tetragonal KMgP (space group P4/nmm) | r²SCAN, harmonic | vibrational entropy S_vib at 298 K (r2SCAN) 90.9 J/(mol K) | lowest cell-doubling phonon frequency (r2SCAN, negative if imaginary) 44 cm⁻¹ | highest Γ-point phonon frequency without LO-TO splitting (r2SCAN) 347 cm⁻¹ | r²SCAN mean phonon frequency 194 cm⁻¹ | zero-point energy (r2SCAN) 36.1 meV per atom | r²SCAN minimum phonon frequency (negative if imaginary, otherwise set to 0) 0 cm⁻¹
rhombohedral Ba2PI (space group R-3m) | r²SCAN+rVV10, harmonic | vibrational entropy S_vib at 298 K (r2SCAN) 184.8 J/(mol K) | lowest cell-doubling phonon frequency (r2SCAN, negative if imaginary) 34 cm⁻¹ | highest Γ-point phonon frequency without LO-TO splitting (r2SCAN) 211 cm⁻¹ | r²SCAN mean phonon frequency 104 cm⁻¹ | zero-point energy (r2SCAN) 19.4 meV per atom | r2SCAN ratio of the top to the bottom of the first phonon gap (1 if gapless) 1.25
rhombohedral CuGaF6 (space group R-3) | harmonic phonons (r²SCAN, with PBEsol's Born charges) | vibrational entropy S_vib at 298 K (r2SCAN) 164.8 J/(mol K) | lowest cell-doubling phonon frequency (r2SCAN, negative if imaginary) 90 cm⁻¹ | highest Γ-point phonon frequency without LO-TO splitting (r2SCAN) 621 cm⁻¹ | r²SCAN mean phonon frequency 313 cm⁻¹ | zero-point energy (r2SCAN) 58.3 meV per atom | r²SCAN minimum phonon frequency (negative if imaginary, otherwise set to 0) 0 cm⁻¹
cubic LiNiH3 (space group Pm-3m) | r²SCAN, harmonic | vibrational entropy S_vib at 298 K (r2SCAN) 60.5 J/(mol K) | lowest cell-doubling phonon frequency (r2SCAN, negative if imaginary) 135 cm⁻¹ | highest Γ-point phonon frequency without LO-TO splitting (r2SCAN) 1735 cm⁻¹ | r²SCAN mean phonon frequency 698 cm⁻¹ | zero-point energy (r2SCAN) 129.9 meV per atom | r²SCAN minimum phonon frequency (negative if imaginary, otherwise set to 0) 0 cm⁻¹
monoclinic GeIr2Se2S (space group Pc) | r²SCAN+rVV10, harmonic | vibrational entropy S_vib at 298 K (r2SCAN) 163.2 J/(mol K) | lowest cell-doubling phonon frequency (r2SCAN, negative if imaginary) 74 cm⁻¹ | highest Γ-point phonon frequency without LO-TO splitting (r2SCAN) 361 cm⁻¹ | r²SCAN mean phonon frequency 215 cm⁻¹ | zero-point energy (r2SCAN) 40.1 meV per atom | r2SCAN ratio of the top to the bottom of the first phonon gap (1 if gapless) 1.07
rhombohedral NaBa3SbO6 (space group R-3c) | r²SCAN, harmonic | vibrational entropy S_vib at 298 K (r2SCAN) 284 J/(mol K) | lowest cell-doubling phonon frequency (r2SCAN, negative if imaginary) 60 cm⁻¹ | highest Γ-point phonon frequency without LO-TO splitting (r2SCAN) 609 cm⁻¹ | r²SCAN mean phonon frequency 268 cm⁻¹ | zero-point energy (r2SCAN) 49.8 meV per atom | r²SCAN minimum phonon frequency (negative if imaginary, otherwise set to 0) 0 cm⁻¹
Gd(CN2)F (space group Cmcm) | harmonic phonons (r²SCAN, with PBEsol's Born charges) | vibrational entropy S_vib at 298 K (r2SCAN) 97.5 J/(mol K) | lowest cell-doubling phonon frequency (r2SCAN, negative if imaginary) 56 cm⁻¹ | highest Γ-point phonon frequency without LO-TO splitting (r2SCAN) 2094 cm⁻¹ | r²SCAN mean phonon frequency 495 cm⁻¹ | zero-point energy (r2SCAN) 92.1 meV per atom | r²SCAN minimum phonon frequency (negative if imaginary, otherwise set to 0) 0 cm⁻¹
LiBeAs (space group P4/nmm) | r²SCAN, harmonic | vibrational entropy S_vib at 298 K (r2SCAN) 68.4 J/(mol K) | lowest cell-doubling phonon frequency (r2SCAN, negative if imaginary) 61 cm⁻¹ | highest Γ-point phonon frequency without LO-TO splitting (r2SCAN) 570 cm⁻¹ | r²SCAN mean phonon frequency 278 cm⁻¹ | zero-point energy (r2SCAN) 51.8 meV per atom | r²SCAN minimum phonon frequency (negative if imaginary, otherwise set to 0) 0 cm⁻¹
hexagonal KNbS2 (space group P6_3/mmc) | r²SCAN, harmonic | vibrational entropy S_vib at 298 K (r2SCAN) 104.4 J/(mol K) | lowest cell-doubling phonon frequency (r2SCAN, negative if imaginary) 34 cm⁻¹ | highest Γ-point phonon frequency without LO-TO splitting (r2SCAN) 407 cm⁻¹ | r²SCAN mean phonon frequency 231 cm⁻¹ | zero-point energy (r2SCAN) 43.0 meV per atom | r²SCAN minimum phonon frequency (negative if imaginary, otherwise set to 0) 0 cm⁻¹
tetragonal LiSrN (space group P4_2/mmc) | r²SCAN, harmonic | vibrational entropy S_vib at 298 K (r2SCAN) 69.9 J/(mol K) | lowest cell-doubling phonon frequency (r2SCAN, negative if imaginary) 55 cm⁻¹ | highest Γ-point phonon frequency without LO-TO splitting (r2SCAN) 609 cm⁻¹ | r²SCAN mean phonon frequency 290 cm⁻¹ | zero-point energy (r2SCAN) 54.0 meV per atom | r²SCAN minimum phonon frequency (negative if imaginary, otherwise set to 0) 0 cm⁻¹
tetragonal ErCuSb2 (space group P4/nmm) | r²SCAN, harmonic | vibrational entropy S_vib at 298 K (r2SCAN) 174.0 J/(mol K) | lowest cell-doubling phonon frequency (r2SCAN, negative if imaginary) 11 cm⁻¹ | highest Γ-point phonon frequency without LO-TO splitting (r2SCAN) 168 cm⁻¹ | r²SCAN mean phonon frequency 109 cm⁻¹ | zero-point energy (r2SCAN) 20.3 meV per atom | r²SCAN minimum phonon frequency (negative if imaginary, otherwise set to 0) 0 cm⁻¹
elpasolite Cs2LiYCl6 (space group Fm-3m) | r²SCAN+rVV10, harmonic | vibrational entropy S_vib at 298 K (r2SCAN) 406 J/(mol K) | lowest cell-doubling phonon frequency (r2SCAN, negative if imaginary) 39 cm⁻¹ | highest Γ-point phonon frequency without LO-TO splitting (r2SCAN) 290 cm⁻¹ | r²SCAN mean phonon frequency 136 cm⁻¹ | zero-point energy (r2SCAN) 25.3 meV per atom | top-to-bottom frequency ratio of the lowest-lying gap in the r2SCAN+vdW phonon spectrum (set to 1 in the absence of a gap) 1.05
orthorhombic YbAuAl (space group Pnma) | r²SCAN, harmonic | vibrational entropy S_vib at 298 K (r2SCAN) 122.4 J/(mol K) | lowest cell-doubling phonon frequency (r2SCAN, negative if imaginary) 29 cm⁻¹ | highest Γ-point phonon frequency without LO-TO splitting (r2SCAN) 274 cm⁻¹ | r²SCAN mean phonon frequency 135 cm⁻¹ | zero-point energy (r2SCAN) 25.0 meV per atom | r²SCAN minimum phonon frequency (negative if imaginary, otherwise set to 0) 0 cm⁻¹
Cu3Ni(OH)6Cl2 (space group R-3m) | r²SCAN, harmonic | vibrational entropy S_vib at 298 K (r2SCAN) 292 J/(mol K) | lowest cell-doubling phonon frequency (r2SCAN, negative if imaginary) 48 cm⁻¹ | highest Γ-point phonon frequency without LO-TO splitting (r2SCAN) 3507 cm⁻¹ | r²SCAN mean phonon frequency 769 cm⁻¹ | zero-point energy (r2SCAN) 143.1 meV per atom | r²SCAN minimum phonon frequency (negative if imaginary, otherwise set to 0) 0 cm⁻¹
trigonal BaMg2Bi2 (space group P-3m1) | r²SCAN+rVV10, harmonic | vibrational entropy S_vib at 298 K (r2SCAN) 212.0 J/(mol K) | lowest cell-doubling phonon frequency (r2SCAN, negative if imaginary) 35 cm⁻¹ | highest Γ-point phonon frequency without LO-TO splitting (r2SCAN) 234 cm⁻¹ | r²SCAN mean phonon frequency 125 cm⁻¹ | zero-point energy (r2SCAN) 23.2 meV per atom | r2SCAN ratio of the top to the bottom of the first phonon gap (1 if gapless) 1.5
CsCl-type SrS | r²SCAN, harmonic | vibrational entropy S_vib at 298 K (r2SCAN) 77.2 J/(mol K) | lowest cell-doubling phonon frequency (r2SCAN, negative if imaginary) 14 cm⁻¹ | highest Γ-point phonon frequency without LO-TO splitting (r2SCAN) 125 cm⁻¹ | r²SCAN mean phonon frequency 140 cm⁻¹ | zero-point energy (r2SCAN) 26.0 meV per atom | r²SCAN minimum phonon frequency (negative if imaginary, otherwise set to 0) 0 cm⁻¹ [measured: SrS (Fm-3m): standard entropy 68.2 J/(mol K) (298.15 K, evaluated compilation), zone-centre TO phonon 185 cm⁻¹]